With DFT (r2SCAN), we obtain for Na2PdSe2 (space group Cmc21) a first moment of the normalized sodium partial phonon density of states of 140 cm⁻¹, a first moment of the normalized palladium partial phonon density of states of 146 cm⁻¹ and a first moment of the normalized selenium partial phonon density of states of 137 cm⁻¹. Calculations on SrMgBr2 (space group R-3m) with DFT-PBEsol yield an elastic stiffness coefficient c44 of -0.37 GPa. With hybrid DFT (HSE06), we obtain for ordered Ba0.5Sr0.5GeSe2 (space group P2/m) (fixed BaSrSn2Se4 cell) a theoretical bandgap of 1.87 eV. With hybrid DFT (HSE06), we obtain for a defect pair of a substitutional aluminum impurity at the silicon site and a substitutional aluminum impurity at the silicon site in zircon-type ZrSiO4 (remark: Al_Si–Al_Si(+2) can rearrange into a lower defect; the host may rearrange around Al_Si–Al_Si(+2)) a binding energy of the complex for Al_Si^+1 + Al_Si^+1 ⇌ (Al_Si–Al_Si)^+2 (> 0 is attractive) of 0.93 eV. With r2SCAN+rVV10, we obtain for amorphous Sb35Ag15Se50 (remark: a learned potential made the glass) a harmonic heat capacity at 100 K of 0.201 kJ/(kg K), a harmonic heat capacity at 150 K of 0.226 kJ/(kg K), a harmonic heat capacity at 200 K of 0.237 kJ/(kg K), a harmonic heat capacity at 250 K of 0.243 kJ/(kg K), a harmonic heat capacity at room temperature of 0.246 kJ/(kg K) and a harmonic heat capacity at 400 K of 0.249 kJ/(kg K). With r2SCAN+rVV10, we obtain for C12H15FN2O4 (space group C2) a C 2p PDOS per atom integrated over occupied states of 2.6, an occupied C 2p band center relative to the valence band maximum of -5.12 eV, a H 1s PDOS per atom integrated over occupied states of 0.6, an occupied H 1s band center relative to the valence band maximum of -5.44 eV, an O 2p PDOS per atom integrated over occupied states of 4.7 and an occupied O 2p band center relative to the valence band maximum of -3.38 eV. With r2SCANh, we obtain for WO3 (space group P21/c) a theoretical bandgap of 3.07 eV. Experimentally, WO3 (phase not stated) has a band gap of 2.8 eV (orthorhombic). With DFT (r2SCAN), we obtain for Mg2Si5N8 (space group Cc) a maximum Pockels coefficient r_max of 0.45 pm/V, a maximum n³r of 3.51 pm/V and a highest n³r normalized by the relative permittivity in the field direction of 0.30 pm/V. With r2SCAN+U+rVV10, we obtain for VF2 (space group Pmmn) a maximum magnetic moment on an individual atom of 2.22 Bohr magnetons, a μ0M of 0.00 T and an energy change from FM to the most stable non-FM ordering of -11 meV per magnetic atom. With Hartree-Fock, we obtain for Ca2C3 (space group Pnnm) a bulk modulus of 62 GPa. As measured, Ca2C3 (monoclinic C2/m) has a bulk modulus of 84 GPa (synchrotron powder XRD on decompression). Calculations on InBiO4 (space group Cmmm) with DFT (LDA) yield a lowest Γ-point phonon frequency excluding acoustic modes (imaginary reported as negative) of -43.49 cm⁻¹. Calculations on the (111) face of Fe3In3Sn4 (space group Im-3m) with DFT (r2SCAN) yield a surface energy σ of 0.73 J/m2. Calculations on Ca2AsAt (space group R-3m) with r2SCAN+rVV10 yield an ab-plane hole mass of 1.3 m_e and a m*h,∥c of 2.1 m_e. With DFT (r2SCAN), we obtain for CaInAlS4 (space group Cmcm) (600 K) a lattice contribution to the thermal conductivity parallel to a of 2.1 W m-1 K-1, a κL,b of 1.5 W m-1 K-1 and a κ_lat (c axis) of 3.0 W m-1 K-1. With RPA+ on HSE06's orbitals, we obtain for interstitial tin diffusion in zinc-blende ZnS (q=+2) (remark: In r2SCAN a form with the displaced host atom further from the guest, or the host further rearranged, lies up to 0.2 eV below the lowest compact form; this method missed its lab check) a migration energy for three-dimensional diffusion of 0.43 eV. Calculations on Sc5NiPt4 (space group P4/mmm) with DFT (r2SCAN) yield a density of states at the Fermi level of 0.57 per eV per atom. Calculations on NbO2I (space group Pnma) with r2SCAN+rVV10 yield a first moment of the normalized niobium partial phonon density of states of 245 cm⁻¹, a first moment of the normalized oxygen partial phonon density of states of 442 cm⁻¹ and a first moment of the normalized iodine partial phonon density of states of 92 cm⁻¹. Calculations on MnAu5 (space group P-62m) with PBEsol+SOC yield a DOS near EF (about ±0.2 eV) of 0.423 states/eV per atom, a largest atomic spin magnetic moment of 4.006 Bohr magnetons and a magnitude of the largest atomic orbital magnetic moment of 0.061 Bohr magnetons. Calculations on ordered TiTa0.5Nb0.5 (space group Pmm2) (superlattice period 1 + 1) with DFT-PBEsol yield a ΔEf of 0.05 eV/atom. With DFT (r2SCAN), we obtain for SrPbF6 (space group Fm-3m) (fixed SrThF6 cell) (remark: without LO-TO splitting) a highest phonon wavenumber at q = 0 (without LO–TO splitting) of 491 cm⁻¹. Calculations on Li2AcPuO6 (space group R-3) with DFT (r2SCAN) yield a separation of the two highest valence bands in the VBM spin channel of 0.00 eV. Calculations on In2BP3O12 (space group P63/m) with DFT (r2SCAN) yield a first moment of the normalized indium partial phonon density of states of 170 cm⁻¹, a first moment of the normalized boron partial phonon density of states of 927 cm⁻¹, a first moment of the normalized phosphorus partial phonon density of states of 650 cm⁻¹ and a first moment of the normalized oxygen partial phonon density of states of 530 cm⁻¹. Calculations on V5Ge3 (space group P63/mcm) with DFT (r2SCAN) yield an average volume of vanadium atoms by Bader partitioning of 11.7 Å³ and an average volume of germanium atoms by Bader partitioning of 18.8 Å³. Calculations on full-Heusler Fe2TiGe (space group Fm-3m) (at 600 K) with DFT (r2SCAN) yield a median free path of the heat carriers of 19 nm, a median heat-carrier speed of 2.9 km s⁻¹ and a thermal-conductivity-weighted median phonon lifetime of 7.0 ps. With DFT (r2SCAN), we obtain for IrZnGa2 (space group Cmcm) a mean Bader charge on iridium atoms of -1.20 e, a mean Bader charge on zinc atoms of 0.46 e and a mean Bader charge on gallium atoms of 0.37 e. Calculations on layered perovskite Na2Eu2Ti3O10 with DFT (r2SCAN) yield an intraband plasma frequency of 0.75 eV, a Fermi velocity vF (rms) of 0.81 ×10⁵ m/s, a resistivity–mean free path product (ρλ) of 94.0 ×10⁻¹⁶ Ω m², a minimum plasma energy ħω_p of 0.05 eV, an ωp,max of 0.91 eV and a ρ × λ (best axis) of 62.7 ×10⁻¹⁶ Ω m². Calculations on VW3Cr2 (space group P4/mmm) with DFT (r2SCAN) yield an unscreened plasma energy of the conduction electrons of 5.93 eV, a smallest principal Drude plasma energy ħω_p of 5.81 eV, a lowest plasmon frequency of 12.30 eV, a solar absorptance αs (opaque) of 38 %, a visible light transmission (VLT) through a 10 nm film of 14 % and a width of the hyperbolic frequency range of 0.00 eV. Calculations on RbLuCuSe3 (space group Cmcm) with r2SCAN+rVV10 yield an intraband plasma frequency of 1.93 eV, a Fermi velocity vF (rms) of 2.29 ×10⁵ m/s, a resistivity–mean free path product (ρλ) of 33.9 ×10⁻¹⁶ Ω m², a minimum plasma energy ħω_p of 0.97 eV, an ωp,max of 2.50 eV and a ρ × λ (best axis) of 20.4 ×10⁻¹⁶ Ω m². Calculations on the (100) face of ordered Cd0.4Hg0.6Te (space group Imm2) (film 9.2 angstroms in thickness) with PBEsol+D3 (remark: doubtful: it includes the strain energy of another functional's geometry) yield a surface energy σ of 0.40 J/m2. With B3LYP, we obtain for In5Ga3P3As5 (space group Pmm2) a theoretical largest Eg near the Fermi energy of 1.022 eV and a theoretical energy separation between the highest filled and lowest empty states of 1.022 eV. Calculations on Ba2AlSbS5 (space group Pnma) with HSEsol yield a theoretical minimum direct band gap of 3.43 eV, a theoretical Eg (with SOC) of 3.15 eV, a calculated density of 4.09 g/cm³ and an E_hull (compound itself excluded from the hull) of -27 meV per atom. As measured, Ba2AlSbS5 (Pnma) has a band gap of 2.57 eV (powder, 295 K, diffuse reflectance). Calculations on CaMg2SnCl8 (space group P2/m) with r2SCAN+rVV10 yield a Vzz at the Ca nucleus of -1.15 ×10²¹ V/m², a ηQ(Ca) of 0.40, a magnitude of CQ(Ca) of 1.14 MHz, a highest nuclear quadrupole resonance frequency of calcium of 0.240 MHz, a Vzz at the Mg nucleus of 0.48 ×10²¹ V/m² and a ηQ(Mg) of 0.09.